Q: What does DFT-r2SCAN give for NbCo₃ (space group Fmmm)?
A: The magnetic moment is 0.7 μB per atom.
When NbCo3 (C15, Fd-3m) is measured, the saturation moment per atom is 0.128 μB.

Task: estimate the DFT-r2SCAN result for Bi₁₂RuO₂₀ (space group I23).
Answer: powder d_eff 18.1 pm/V, max. d_SHG (all polarizations parallel) 24.7 pm/V, refractive index n 2.538 and Miller coefficient 0.112 pm/V

Q: What does DFT-r2SCAN give for TaMo3 (space group Cmmm)?
A: The CIE 1976 lightness is 80, the CIE 1976 a* coordinate is 2, the color parameter b* is -2 and the C*ab is 3.

Task: estimate the DFT-r2SCAN result for BaSr₂CaPt (space group P4/mmm).
Answer: elastic constant C11 47.4 GPa, elastic constant C12 11.0 GPa, elastic constant C13 13.4 GPa, elastic constant C33 43.2 GPa, elastic constant C44 11.7 GPa and elastic constant C66 10.0 GPa

Q: What does DFT-r2SCAN give for Mo₃CrGa₂C₂ (space group P3m1)?
A: The magnetic moment is 0.3 μB per atom.

Q: What does DFT-r2SCAN give for Tm5Re2O12 (space group C2/m)?
A: The effective electron mass in the b direction is 0.39 m_0, the effective electron mass at 7° to the c direction is 2.1 m_0 and the me* (7° from a*) is 3.4 m_0.

Task: estimate the DFT-r2SCAN result for the (130) surface of Pt₃Si₂ (space group Cmcm).
Answer: WF 5.1 eV

Task: estimate the DFT-r2SCAN result for SnNb₃S₆ (space group P6₃/mcm).
Answer: ρλ along the worst axis 724 ×10⁻¹⁶ Ω m²

Q: What does DFT-r2SCAN give for Zr₆CoRh (space group I4/mmm)?
A: The R(450 nm) is 53 %, the R(550 nm) is 58 %, the R(633 nm) is 62 % and the R(650 nm) is 62 %.

Q: What does G0W0+BSE give for TiGeO₄ (space group F4̄3m)?
A: The lowest direct exciton binding energy is 2.152 eV, the EX (lowest bright state) is 5.261 eV and the BSE refractive index at 589 nm is 1.646.

Task: estimate the r2SCAN+rVV10 result for La2YAs3 (space group P-3m1).
Answer: interband part of Im ε(ω) at a photon energy of 3 eV 8.9 and interband part of Im ε(ω) at a photon energy of 5 eV 8.5

Q: What does DFT-HSE06 give for Cl on O's site in amorphous GeO2 (mean over sites) (remark: this method missed its lab check; a learned potential made the glass; only 2 of 6 sites gave a value)?
A: The 0 → +1 charge transition level above the valence band top, atoms fixed in the relaxed structure of charge state 0 is 1.57 eV, the E_CBM − ε_vert(0→+1) is 3.70 eV, the 0 → -1 charge transition level above the valence band top, atoms fixed in the relaxed structure of charge state 0 is 5.48 eV, the E_CBM − ε_vert(0→-1) is -0.21 eV, the -1 → 0 charge transition level above the valence band top, atoms fixed in the relaxed structure of charge state -1 is 1.49 eV and the E_CBM − ε_vert(-1→0) is 3.73 eV.

Q: What does r2SCAN+rVV10 give for GaPoCl (space group Pnnm)?
A: The E_above_hull is 0.0 meV per atom, the cohesive energy (E_coh) is 3.05 eV/atom, the ρ is 5.84 g/cc and the DFT+SOC formation energy is -0.730 eV/atom.

Task: estimate the r2SCAN+rVV10 result for Bi2WO6 (space group Fmm2).
Answer: enthalpy of formation -1.9 eV/atom
Experimentally, Bi2WO6 (Pca21) has a formation enthalpy of -1441 kJ/mol (oxide-melt solution calorimetry).

Q: What does DFT-r2SCAN give for SrRu2As2 (space group I4/mmm)?
A: The unscreened plasma frequency is 3.4 eV, the RMS Fermi speed is 0.53 ×10⁶ m/s, the logarithmic moment ωln of the Eliashberg function is 12 meV, the coupling-weighted RMS phonon energy is 16 meV, the λ⟨(ħω)²⟩ is 93 meV² and the energy below which phonons contribute 50% of the EPC constant λ is 9.4 meV.

Q: What does r2SCAN+rVV10 give for RaGdCl₅ (space group C2/c)?
A: The effective mass of holes at 14° to the a-axis is 0.82 m_0, the effective mass of holes at 14° to the ab-plane normal is 1.9 m_0 and the mh* along b is 5.0 m_0.

Task: estimate the DFT (LDA) result for C7BrF4N (space group Pna21) (at 1 GPa).
Answer: calculated E_gap 2.9 eV

Task: estimate the DFT-HSE06 result for interstitial H in Na₄AgF₅ (space group Immm).
Answer: (-1/+1) level relative to the valence band maximum 2.43 eV and (-1/+1) level's depth below the conduction band minimum 1.25 eV

Q: What does r2SCAN+U+rVV10 give for RbZnMnCl₅ (space group C2/c)?
A: The EFG Vzz (Rb) is 4.13 ×10²¹ V/m², the asymmetry parameter η of the Rb EFG tensor is 0.17, the size of the Rb NMR quadrupolar coupling CQ is 13.3 MHz, the Rb NQR frequency ν_NQR (highest line) is 6.70 MHz, the EFG Vzz (Zn) is -1.24 ×10²¹ V/m² and the asymmetry parameter η of the Zn EFG tensor is 0.65.

Task: estimate the DFT-r2SCAN result for Zr5AuZn4 (space group P4/mmm).
Answer: interband part of Im ε(ω) at a photon energy of 0.5 eV 60, interband part of Im ε(ω) at a photon energy of 0.75 eV 50, interband part of Im ε(ω) at a photon energy of 1 eV 39, interband part of Im ε(ω) at a photon energy of 1.25 eV 27, interband part of Im ε(ω) at a photon energy of 1.5 eV 23 and interband part of Im ε(ω) at a photon energy of 2 eV 23

Q: What does DFT-r2SCAN give for β-YF3-type gadolinium(III) fluoride (at a temperature of 600 K)?
A: The upper cut-off frequency enclosing 50% of the integrated spectral thermal conductivity κ(ω) for 100 nm grains is 69 cm^-1 and the upper cut-off frequency enclosing 90% of the integrated spectral thermal conductivity κ(ω) for 100 nm grains is 206 cm^-1.

Task: estimate the DFT-r2SCAN result for ThV4O12 (space group I41/acd).
Answer: E_above_hull 0.0 meV per atom, cohesive energy (E_coh) 6.28 eV/atom, ρ 3.87 g/cc and DFT+SOC formation energy -2.831 eV/atom

Task: estimate the PET-OMAD-S (machine-learned potential) result for PdB (space group P3̄m1) (remark: without LO-TO splitting).
Answer: highest phonon wavenumber at q = 0 (without LO–TO splitting) 602 cm^-1

Task: estimate the r2SCAN shifted to the HSE06 gap result for LiLu(CO3)2 (space group R-3).
Answer: long-wavelength index of refraction 1.70, ε_inf 2.88, RI at 589 nm 1.71, birefringence Δn at long wavelengths 0.182, birefringence at 589 nm 0.190 and νd 65

Q: What does r2SCAN+rVV10 give for C6H16Cl2P2Sn (space group P-1)?
A: The elastic constant C45 is 1.5 GPa, the elastic constant C46 is 1.6 GPa and the elastic constant C56 is 0.2 GPa.

Q: What does DFT-HSE06 give for CoInZrSe₃ (space group Cmcm)?
A: The calculated E_gap is 0.7 eV.

Q: What does r2SCAN+rVV10 give for C₈H₁₂N₂O₄ (space group P1̄)?
A: The E_above_hull is 180 meV per atom, the cohesive energy (E_coh) is 4.66 eV/atom and the ρ is 1.45 g/cc.

Task: estimate the DFT-r2SCAN result for the (111) surface of L12 Cu₃Au (space group Pm3̄m).
Answer: specific surface energy 1.3 J/m2

Q: What does DFT-r2SCAN give for CrFe11Si4 (space group R-3m)?
A: The Fermi-level DOS projected onto Cr 3d orbitals (per eV per Cr atom) is 0.69, the Fermi-level DOS projected onto Fe 3d orbitals (per eV per Fe atom) is 0.68 and the Fermi-level DOS projected onto Si 3p orbitals (per eV per Si atom) is 0.19.

Q: What does DFT-r2SCAN give for Ta5NbC4 (space group C2/m)?
A: The elastic constant C11 is 521 GPa, the elastic constant C12 is 136 GPa, the elastic constant C13 is 165 GPa, the elastic constant C22 is 529 GPa, the elastic constant C23 is 173 GPa and the elastic constant C33 is 461 GPa.

Q: What does r2SCAN+D3(BJ) give for S (space group Cmcm)?
A: The calculated lowest direct bandgap is 1.334 eV.

Q: What does r2SCAN+rVV10 shifted to the HSE06 gap give for MgGaAlSe₄ (space group I4̄)?
A: The n⊥c (λ = 589 nm) is 2.48 and the refractive index along the c axis at 589 nm is 2.51.